DFT results

crystal & space group & system & observed & theory & remark & result \\
\hline
Ho3CuSnS7 & P63 & - & - & r2SCAN & - & frequency of the most intense IR-active phonon 203 1/cm; absolute infrared intensity of the most intense band 1171 km/mol; total intensity of the IR-active modes 4513 km/mol; highest infrared-active longitudinal optical mode frequency 399 1/cm \\
NaCl-type GdP(0 0 1) & - & film 11.3 angstroms in thickness & - & LDA (VWN) & - & magnetic moment 3.50 μB per atom \\
Pd$_{2}$AuZn$_{2}$ & P4/mbm, no. 127 & - & - & r2SCAN & - & B$_{0}$ 142 GPa \\
Ba$_{8}$Au$_{2}$InN & Cmmm, no. 65 & - & - & r2SCAN & - & N quadrupolar coupling constant C$_{Q}$ (absolute value) 0.229 MHz; highest nuclear quadrupole resonance frequency of nitrogen 0.216 MHz \\
SrMg$_{2}$Au$_{2}$Zn$_{2}$ & R$\bar{3}$m, no. 166 & - & - & r2SCAN & - & Fermi-level DOS including spin-orbit effects 0.47 per eV per atom \\
AgZn$_{2}$InSe$_{4}$ & I$\bar{4}$2m, no. 121 & - & - & TM & - & average volume per atom 24.8 Å^3/atom \\
Hf$_{5}$Si$_{3}$ on silicon (111), with segregated Ge & - & - & - & r2SCAN with HSE06 band edges & this method failed its lab check & E$_{c}$ − E$_{F}$ at the interface 0.43 eV; E$_{F}$ − E$_{v}$ at the interface 0.68 eV \\
SrGa$_{2}$Te$_{4}$ & I422, no. 97 & - & - & r2SCAN+SOC & The undoped crystal's own electrons and holes change the coefficient by 10 μV/K or more up to 10¹⁸ per cm³ at 600 K and up to 10¹⁹ at 900 K, and the second set's often at heavier doping and lower temperature too. Those values, of which some even have their sign reversed, hang on the gap, and on giving electrons and holes the same relaxation time. r2SCAN usually makes a gap too narrow. HSE06 gives these bands a gap of 0.71 eV & undoped electrical conductivity over relaxation time at 300 K 0.00056 ×10¹⁸ per Ω m s; undoped electrical conductivity over relaxation time at 600 K 0.073 ×10¹⁸ per Ω m s; undoped electrical conductivity over relaxation time at 900 K 0.49 ×10¹⁸ per Ω m s \\
TlOCl & Pmmn & sheet, 3 layers & - & r2SCAN+D3(BJ) & - & cleavage energy 0.22 J/m² \\
orthorhombic copper germanium telluride (101) on a hexagonal potassium bismuthide (10$\bar{1}$0) substrate & - & - & - & r2SCAN+rVV10 & this method failed a lab check: work of separation & ideal work of separation 0.701 J/m² \\
α-SnSe & Pnma, no. 62 & evaluated at temperature T = 300 K & thermal conductivity = 0.02 W/(cm K) (orthorhombic distorted rock salt, 300 K), thermal conductivity = 1.7 W/(m K) (along c, 300 K, PPMS thermal transport option and laser flash) & r2SCAN+rVV10 & - & lattice thermal conductivity along the a axis 0.93 W/mK; lattice thermal conductivity along the b axis 2.9 W/mK; c-axis lattice thermal conductivity 1.4 W/mK \\
Ba2CdBiP & P21/m & - & - & r2SCAN+rVV10 & - & average volume per atom 36.4 Å^3/atom \\
NaCa7Ni15O20(PO6)(O2)7 & Pm & - & - & r2SCAN+U & - & density 3.69 g/cc; DOS at the Fermi level 0.128 per eV per atom \\
PtC$_{8}$S$_{4}$F$_{12}$ & P2$_{1}$/c, no. 14 & - & - & r2SCAN+D4 & - & formation enthalpy -1.10 eV atom⁻¹ \\
Sr3Al2P4 & C2/c & - & - & DD-r2SCANH with spin-orbit coupling & - & calculated E$_{g}$ 2.27 eV \\
InP & - & - & electronic permittivity = 9.61 (300 K), refractive index = 3.22 (at 1239 nm) & r2SCAN and r2SCAN+rVV10 & - & high-frequency dielectric constant 9.62; ionic dielectric constant 2.89; refr. index 3.10; optical anisotropy Δn 0.000; reflectance R (hν < E$_{g}$) 0.263; electronic polarizability 9.03 Å³ per formula unit \\
Ti$_{3}$V$_{2}$Ge$_{3}$ & P6$_{3}$/mcm, no. 193 & - & - & r2SCAN & - & magnetic moment 0.00 μB per atom \\
amorphous B68H32 at 1.469 g/cm³ & - & - & - & r2SCAN+rVV10 & a learned potential made the glass & harmonic vibrational heat capacity per unit mass at 500 K 2.10 J/g·K; harmonic vibrational heat capacity per unit mass at 600 K 2.32 J/g·K \\
Ca2Pd2Bi & Immm & - & - & r2SCAN & - & formation enthalpy -0.79 eV atom⁻¹ \\
SrNiCuGa & R3m, no. 160 & - & - & r2SCAN & - & Ni 3d PDOS per atom integrated over occupied states 9.0; mean energy of the filled nickel 3d states measured from the Fermi level -1.63 eV; Cu 3d PDOS per atom integrated over occupied states 9.7; mean energy of the filled copper 3d states measured from the Fermi level -3.33 eV; Ga 4s PDOS per atom integrated over occupied states 1.4; mean energy of the filled gallium 4s states measured from the Fermi level -6.87 eV \\
CaCo$_{2}$SiC & Cmcm, no. 63 & - & - & r2SCAN & - & elastic constant C$_{44}$ 67.1 GPa; elastic constant C$_{55}$ 114 GPa; elastic constant C$_{66}$ 86.2 GPa \\
Ba3Fe2TeO9 & P63mc & - & - & r2SCAN+U & - & energy above hull (E$_{hull}$) 0.0 meV/atom; density 6.40 g/cc; SOC-corrected formation energy -2.330 eV atom⁻¹ \\
Y$_{6}$Ni$_{20}$P$_{13}$(11$\bar{2}$0) & P$\bar{6}$, no. 174 & Ni$_{3}$P-terminated, with Ni beneath & - & r2SCAN & - & work function 4.43 eV \\
Ga2SiTe & I-42d & interstitial Ga & - & r2SCAN+rVV10 & may include the filling of a band & interstitial gallium binding energy -2.44 eV \\